Computed values

We ran r2SCAN+rVV10 on TaC(100) (Fm-3m)/MgH2(100) (P4_2/mnm) (remark: this method failed a lab check: work of separation) and found that its ideal work of separation (W_sep) is 1.56 J/m². When Na3AgU2S6 (C2/m) is calculated with r2SCAN, the site-resolved magnetic moment (U) is 1.93 Bohr magnetons. When S_i in La2SnS5 (Pbam) (optimal growth conditions for forming the defect) is calculated with r2SCAN with HSE06 band edges (remark: further charges may be stable), the E_form (E_F at midgap) is 2.07 eV. When MgZr3 (I4/mmm) (-1.5% biaxial strain parallel to (001)) is calculated with PBEsol, the lowest zone-center optical phonon frequency (negative if imaginary) is 102.8 cm-1. When SrCaZnN2 (I4mm) is calculated with r2SCAN shifted to the HSE06 gap, the RI (long-wavelength limit) is 2.37, the ε_∞ is 5.63, the index of refraction n for 589 nm light is 2.65, the optical birefringence (λ → ∞) is 0.519, the Δn(589 nm) is 0.829 and the absorption threshold for vertical transitions at α = 1 μm⁻¹ is 2.40 eV. When Rb3Ag2CrF9 (P-3m1) is calculated with r2SCAN+U, the volume magnetization μ_0M is 0.19 T and the Fermi-level spin polarization is -100 %. When Ba3Bi2F12 (P1) is calculated with r2SCAN, the electron effective mass at 2° from the a axis is 0.99 m_e and the conduction-band effective mass 5° off the ac-plane normal is 2.4 m_e. When Na2N2F (R-3m) is calculated with HSE06, the maximum magnitude of the atomic-sphere moment μ(N) is 0.14 Bohr magnetons. We ran r2SCAN on Li4MgPd6Ag4Si16 (F-43m) and found that its shear elastic modulus is 57 GPa and its Young's modulus is 135 GPa. We ran PBEsol on SrMg2Ti2O7 (Imm2) (P = 12 GPa) and found that its lowest zone-center optical phonon frequency (negative if imaginary) is -90.48 cm-1, its relative permittivity ε_r (electronic contribution, averaged over directions) is 5.309 and its n_∞ (orientational average) is 2.304. When Mn2Pd5Pt (Pbam) is calculated with r2SCAN + SOC, the magneto-crystalline anisotropy energy density K_MCA is 0.28 MJ/m³, the magnetocrystalline energy is 0.10 meV per magnetic atom, the μ₀H_K is 0.73 T, the magnetic hardness parameter κ is 0.62, the theoretical limit of the magnetic energy product (BH)_max is 183 kJ/m³ and the spin contribution to the magnetization is 0.96 T. When PmHTe (P-6m2) is calculated with r2SCAN (remark: 4f levels left out), the energy above the convex hull is 0.0 meV per atom, the density is 7.17 g/cm^3 and the formation energy per atom including spin-orbit coupling is -1.391 eV/atom. When the (120) surface of InGa2AlO6 (Pna2_1) is calculated with r2SCAN (remark: a learned potential puts a cut that couldn't be used 0.32 J/m² lower), the E_vac − E_VBM (semilocal DFT) is 7.78 eV and the surface electron affinity (semilocal DFT) is 4.64 eV. We ran r2SCAN+rVV10 on TaW3Se8 (P-6m2) (+0.8% biaxial strain parallel to (0001)) and found that its a-axis lattice constant is 3.373 Å, its unit cell dimension c is 26.09 Å, its density is 8.809 g/cm^3, its average nearest-neighbour interatomic distance is 2.556 Å, its shortest Se–X distance (X in the first shell) is 2.548 Å and its d_max from Se to its first coordination shell is 2.578 Å. When YSbS3 (P2_1/m) is calculated with r2SCAN+rVV10, the energy above the convex hull is 32 meV per atom, the E_coh is 4.61 eV/atom, the density is 4.44 g/cm^3 and the formation energy per atom including spin-orbit coupling is -1.336 eV/atom. Experimentally, ScIr2 (Fd-3m) has a volume of 16.53 Å³/atom (diffraction). We ran rev-vdW-DF2 on C15 ScIr2 (Fd-3m) and found that its atomic volume is 16.7 A^3/atom.